Task: estimate the r2SCAN+rVV10 result for C8H12N6O3 (space group P-1, #2).
Answer: hole mass (at 9° from [01−1]) 6.4 m_e and hole mass (at 12° from a) 18 m_e

Q: What does r2SCAN meta-GGA give for NbV6Mo5 (space group Cmmm)?
A: The electrons per atom (filled shells, Nb 4d) is 4.4, the band centre from the Fermi level (filled shells, Nb 4d) is -1.91 eV, the electrons per atom (filled shells, V 3d) is 3.9, the band centre from the Fermi level (filled shells, V 3d) is -1.51 eV, the electrons per atom (filled shells, Mo 4d) is 5.4 and the band centre from the Fermi level (filled shells, Mo 4d) is -2.09 eV.

Task: estimate the r2SCAN+rVV10 result for C3H4Cl2N4O4 (space group Cc, #9).
Answer: electrons per atom (filled shells, C 2p) 2.3, band centre from the valence band top (filled shells, C 2p) -5.61 eV, electrons per atom (filled shells, H 1s) 0.6, band centre from the valence band top (filled shells, H 1s) -5.20 eV, electrons per atom (filled shells, O 2p) 4.3 and band centre from the valence band top (filled shells, O 2p) -4.37 eV

Task: estimate the r2SCAN+U result for cesium nickel oxide (Cs2NiO2) (space group I4/mmm, #139).
Answer: calculated Kane energy of the transition across the least direct gap 0.00 eV, calculated height of the onset of absorption above the band gap 0.03 eV, birefringence at 589 nm 0.433 and refractive index at 589 nm 1.98

Task: estimate the r2SCAN meta-GGA result for intermetallic YNiGa (space group Pnma, #62).
Answer: mean Bader charge (Y) 1.62 e, mean Bader charge (Ni) -1.01 e and mean Bader charge (Ga) -0.61 e

Q: What does r2SCAN+rVV10 give for intermetallic Fe5Sn (space group Cmmm, #65)?
A: The ratio of the second-greatest to the greatest of the three principal plasma energies is 0.99, the share of sunlight that a flat surface absorbs is 37 %, the transmittance of daylight through a film 10 nm thick is 29 %, the plasmonic quality −ε1/ε2 at 1550 nm is 0.86, the reflectance at 1550 nm is 81 % and the contrast of the reflectance between polarisations at 1550 nm is 4 points.

Task: estimate the r2SCAN+rVV10 with HSE06 band edges result for cubic GaN(100) covered by CaS(100).
Answer: valence offset (film less substrate) -0.36 eV and conduction offset (film less substrate) 0.03 eV

Task: estimate the DFT (PBEsol) result for In3AlN4 (space group P-43m) (+1% biaxial strain in the (001) plane).
Answer: energy relative to the unstrained cell 1.281 meV/atom and mean in-plane stress, positive in tension 1.585 GPa

Task: estimate the HSE06 hybrid DFT result for the titanium–scandium complex (Ti_Hf–Sc_Hf) in monoclinic hafnia (space group P21/c, #14) (remark: the host may rearrange around Sc_Hf–Ti_Hf(+1)).
Answer: binding energy (positive if they attract) (Sc_Hf(0) + Ti_Hf(+1) → Sc_Hf–Ti_Hf(+1)) 0.11 eV

Q: What does r2SCAN meta-GGA give for intermetallic Mg6AgZn5 (space group Cmmm, #65)?
A: The resistivity times mean free path along worst axis is 11.2 ×10⁻¹⁶ Ω m².

Task: estimate the r2SCAN meta-GGA result for a (100)-oriented intermetallic Sr3Pt4Al4 surface (space group I-43m, #217) (terminated by 2 Pt, with 2 Al beneath).
Answer: work function 4.0 eV

Task: estimate the r2SCAN+U result for Ge4Mn2O12Zr (space group P4/nbm, #125).
Answer: quadrupole coupling size (Zr) 29.4 MHz, highest NQR line (Zr) 8.81 MHz, field gradient Vzz (Ge) -7.89 ×10²¹ V/m², field gradient's asymmetry (Ge) 0.51, quadrupole coupling size (Ge) 37.4 MHz and highest NQR line (Ge) 6.10 MHz

Q: What does HSE12 give for strontium rhodium iridium germanide (SrRhIrGe2) (space group I-4m2, #119) (biaxially strained by +1.5% in the (110) plane)?
A: The calculated band gap is 0.0 eV.

Task: estimate the r2SCAN meta-GGA result for Ba3P3O10Br (space group P212121).
Answer: electrons per atom (filled shells, Ba 5p) 6.0, band centre from the valence band top (filled shells, Ba 5p) -10.18 eV, electrons per atom (filled shells, P 3p) 1.1, band centre from the valence band top (filled shells, P 3p) -5.25 eV, electrons per atom (filled shells, O 2p) 5.1 and band centre from the valence band top (filled shells, O 2p) -2.65 eV

Task: estimate the r2SCAN meta-GGA result for GeIn4S3 (space group I4/mmm, #139) (for T = 300 K) (remark: metallic, and in good metals electrons carry most of the heat; the lattice part leaves out scattering by electrons, so may be too high).
Answer: lattice thermal conductivity (a) 1.9 W/(m K), lattice thermal conductivity (b) 1.9 W/(m K) and lattice thermal conductivity (c) 1.5 W/(m K)

Q: What does MGGAC give for β-cristobalite silica (space group I-42d, #122)?
A: The calculated smallest direct gap is 6.998 eV.
In experiments on SiO2 (P42/mnm), the optical gap is 8.75 eV (single crystal, 290 K, optical absorption threshold).

Task: estimate the r2SCAN meta-GGA result for intermetallic LaAu6Al4 (space group P-6m2, #187).
Answer: permittivity at 633 nm (ε1) -9.4 and permittivity at 633 nm (ε2) 20

Task: estimate the optB86b-vdW result for scandium indium sulfide (ScInS2) (space group R-3m, #166).
Answer: volume 22 Å³ per atom

Q: What does r2SCAN meta-GGA give for lanthanum indium oxide (La3InO6) (space group Cmc21, #36) (for T = 600 K)?
A: The lattice thermal conductivity is 1.8 W/(m K), the isotopically pure lattice thermal conductivity is 1.8 W/(m K), the lattice thermal conductivity in 100 nm grains is 1.5 W/(m K), the lattice thermal diffusivity is 0.74 mm²/s, the isochoric heat capacity is 2.41 MJ/(m³ K) and the heat capacity weighted anharmonic linewidth percent of frequency is 6.0.

Q: What does r2SCAN meta-GGA give for GeO6PdRh (space group P42nm, #102)?
A: The nearest neighbours (Ge–O) is 1.88 Å, the nearest neighbours (Rh–O) is 1.94 Å and the nearest neighbours (Pd–O) is 1.97 Å.

Task: estimate the DFT (PBEsol) result for gallium substituting for boron in AlB2-type yttrium diboride (space group P6/mmm, #191) (1 out of 16).
Answer: substitution energy 1.1 eV

Q: What does r2SCAN+rVV10 give for magnesium hafnium bromide (MgHfBr6) (space group P-31c, #163)?
A: The volume is 30 Å³ per atom.

Q: What does r2SCAN meta-GGA give for LaCu5Zn7 (space group Imm2)?
A: The reflectance (450 nm) is 62 %, the reflectance (550 nm) is 65 %, the reflectance (633 nm) is 65 % and the reflectance (650 nm) is 65 %.

Q: What does r2SCAN meta-GGA give for strontium nickel gallium silicide (Sr2Ni4Ga3Si) (space group P-4m2, #115)?
A: The resistivity times mean free path along worst axis is 30.3 ×10⁻¹⁶ Ω m².